Calculated properties

## ThCu2N2 [P-3m1]
r²SCAN results
atomic volume: 13.2 Å^3/atom

## In2CuMg2 [I4/mmm]
r²SCAN results
atomic volume: 20.5 Å^3/atom

## Y3SbTe2Cl2 [Cmmm]
r²SCAN results
atomic volume: 32.6 Å^3/atom

## tetragonal SiS2, -4.5% biaxial strain in the (001) plane
GGA-PBEsol results
atomic volume: 20.8 Å^3/atom
expt.: unstrained SiS2 (I-42d): volume = 21.34 Å³/atom (diffraction)

## CdHg3S4 [Cm]
GGA-PBEsol results
atomic volume: 25.4 Å^3/atom

## AlAs, -1.2% uniaxial strain along [110]
r²SCAN results
atomic volume: 22.7 Å^3/atom
expt.: unstrained AlAs (F-43m): volume = 22.67 Å³/atom (diffraction)

## Pb3Br7 [C2/m]
r2SCAN+rVV10 results
atomic volume: 31.7 Å^3/atom

## Pd2Ti [I4/mmm]
PET-OMAD-S (machine-learned potential) results
atomic volume: 14.9 Å^3/atom

## Hf2ScB2O [Cmmm]
GGA-PBE results
atomic volume: 12.6 Å^3/atom

## galena (PbS)
LDA results
atomic volume: 24.5 Å^3/atom
expt.: volume = 26.15 Å³/atom (diffraction)

## delta-TaN [Fm-3m]
GGA-PBE results
atomic volume: 10.8 Å^3/atom
expt.: TaN (P6/mmm): volume = 11.31 Å³/atom (diffraction)

## nickeline (NiAs) [P63/mmc], at 10 GPa
PET-MAD-S 1.6 (machine-learned potential) results
atomic volume: 13.2 Å^3/atom
expt.: NiAs (P63/mmc) at ambient pressure: volume = 14.07 Å³/atom (diffraction)

## In2Hg3Te5Br2 [Amm2]
r2SCAN+rVV10 results
atomic volume: 34.6 Å^3/atom

## TiZr2N3 [I4/mmm]
MACE-MPA-0 (machine-learned potential) results
atomic volume: 11.5 Å^3/atom

## CuAu I, at 6 GPa
GGA-PBEsol results
atomic volume: 13.8 Å^3/atom
expt.: CuAu (P4/mmm) at ambient pressure: volume = 14.39 Å³/atom (diffraction)

## LuAlN2 [R-3m]
HSEsol results
atomic volume: 10.6 Å^3/atom

## AlNi4Sc [P4/mmm]
r²SCAN results
atomic volume: 12.2 Å^3/atom

## Ta2HfC3 [P-3m1]
GGA-PBEsol results
atomic volume: 11.3 Å^3/atom

## LiRb2Cl3 [Cmcm]
r2SCAN+rVV10 results
atomic volume: 27.3 Å^3/atom

## MnFe2B [Pnma]
r²SCAN results
atomic volume: 10.3 Å^3/atom

## CuMo [P4/mmm]
GGA-PBE results
atomic volume: 13.8 Å^3/atom

## Sn4Cu [Ccce]
GGA-PBEsol results
atomic volume: 23.3 Å^3/atom

## Sn2BiAgSe4 [C2/m]
HSEsol results
atomic volume: 25.2 Å^3/atom

## Sc2AuGeTe5 [P2/m], no spin
r2SCAN+rVV10 results
atomic volume: 30.6 Å^3/atom

## InNaSe2 [R-3m], +2.4% biaxial strain in the (0001) plane
PBE+rVV10L results
atomic volume: 25.1 Å^3/atom
expt.: unstrained InNaSe2 (R-3m): volume = 23.79 Å³/atom (diffraction)

## Ir2La2I [P-6m2]
r2SCAN+rVV10 results
atomic volume: 28.5 Å^3/atom

## Ti6Ga2Al [P63/mmc]
r²SCAN results
atomic volume: 16.3 Å^3/atom

## Al2RhNi [P4/mmm]
r²SCAN results
atomic volume: 12.5 Å^3/atom

## RbInAl2Te5 [Cm]
r2SCAN+rVV10 results
atomic volume: 35.6 Å^3/atom

## FeS [P4/nmm]
HSE06 results
atomic volume: 22.3 Å^3/atom
expt.: FeS (P-62c): volume = 15.10 Å³/atom (diffraction)

## ZnCdMgS3 [P3m1]
PBE+D3(BJ) results
atomic volume: 22.2 Å^3/atom

## Ca2Co2GaC [Immm]
r²SCAN results
atomic volume: 17.6 Å^3/atom